| Compound | Space group | System | Functional | Calculated Eg^QP (G₀W₀) [eV] | experimental value |
|---|---|---|---|---|---|
| C2F6MgO6S2 | R-3 | - | G0W0 from r2SCAN | 11.28 | - |
| As2Ca3S6 | P-1 | against: CdTe | G0W0 from r2SCAN | 3.20 | - |
| wurtzite-kesterite Ag2S4SiZn | - | atoms: as cut | G0W0 from r2SCAN | 3.13 | optical gap 3.28 eV (at an unstated temperature, by diffuse reflectance spectroscopy) |
| jadeite (AlNaO6Si2) | C2/c | - | G0W0 from r2SCAN | 9.24 | - |
| O6PbSnTi | Pca21 | - | G0W0 from r2SCAN | 2.56 | - |
| Ga2SiTe | I-42d | - | G0W0 from r2SCAN | 1.58 | - |
| Al2O6Sr3 | P21/c | - | G0W0 from r2SCAN | 5.67 | Al2O6Sr3 (Pa-3): band gap 6.3 eV |